{"compound": "MoSeTe", "space_group": "#164", "system": "freestanding sheet, 3L", "method": "GLLB-SC", "electron effective mass m* [m_0]": 0.62}
{"compound": "CsCl-type GaRu", "method": "r2SCAN meta-GGA", "DOS within ~0.2 eV of E_F [states/eV per atom]": 0.835, "average band velocity magnitude at E_F [10⁵ m/s]": 5.086, "Voigt–Reuss–Hill shear modulus [GPa]": 104.6, "Young's modulus (Voigt–Reuss–Hill average) [GPa]": 272.0, "elastic constant C11 [GPa]": 335.0, "elastic constant C12 [GPa]": 172.3}
{"compound": "rock-salt LaS", "space_group": "Fm-3m", "method": "PBEsol, Reuss's bound at 300 K", "Reuss-averaged bulk modulus at 300 K (PBEsol) [GPa]": 86, "lab value": "bulk modulus = 89 GPa (powder, synchrotron X-ray diffraction in a diamond anvil cell)"}
{"compound": "α-cristobalite-like carbon dioxide", "system": "biaxially strained by -1.2% in the (001) plane", "method": "HSE06@PBE", "calculated VBM–CBM gap [eV]": 9.1}
{"compound": "BiSb3Te6", "space_group": "Pm", "system": "sheet, 2 layers", "method": "PBE+D3(BJ)", "cleaving energy [J/m^2]": 0.5}
{"compound": "NiNaAs", "space_group": "#129", "method": "DFT (PBEsol)", "mean atomic volume [Å³/atom]": 18}
{"compound": "D022 Ni3V", "space_group": "#139", "method": "r2SCAN meta-GGA", "density [g/cm^3]": 8.68, "energy above the lowest-energy combination of other phases [meV atom⁻¹]": -47, "cohesive energy [eV/atom]": 4.88, "Fermi-level density of states [per eV per atom]": 0.55}
{"compound": "AlCuAg", "space_group": "#216", "system": "using the RuCuAl cell parameters", "method": "SCAN", "DOS within ~0.2 eV of E_F [states/eV per atom]": 0.338, "average band velocity magnitude at E_F [10⁵ m/s]": 12.63}
{"compound": "Zn2Ru2Er5", "space_group": "#139", "method": "r2SCAN meta-GGA", "formation energy per atom [eV/atom]": -0.4}
{"compound": "GdHoAl6", "space_group": "P-6m2", "method": "r2SCAN meta-GGA", "formation energy per atom [eV/atom]": -0.5}
{"compound": "Os3CoNbTa3", "space_group": "#166", "method": "r2SCAN meta-GGA", "magnetic moment per atom [μ_B/atom]": 0.0}
{"compound": "Al5Fe2V", "space_group": "#139", "method": "r2SCAN meta-GGA", "remark": "the magnetic order is undecided", "magnetic moment per atom [μ_B/atom]": 0.0}
{"compound": "L12 PdNi3", "space_group": "#221", "method": "DFT (PBE)", "incompressibility [GPa]": 184}
{"compound": "AlIn2P3", "space_group": "#119", "method": "SCAN", "calculated minimum direct energy gap [eV]": 1.763}
{"compound": "MnNiLu2O6", "space_group": "#14", "method": "PBE+U", "max. atomic moment [μB]": 2.81, "spontaneous magnetization [T]": 0.53, "energy gain of the FM state over the most stable alternative spin configuration [meV per magnetic atom]": 6, "lab value": "saturation moment per atom = 0.52 μB (2.5 K, magnetometry)"}
{"compound": "hcp elemental silver", "space_group": "#194", "system": "at 3 GPa", "method": "DFT (PBEsol)", "in-plane ρλ product [10⁻¹⁶ Ω m²]": 7.787, "c-axis resistivity–mean free path product [10⁻¹⁶ Ω m²]": 8.625}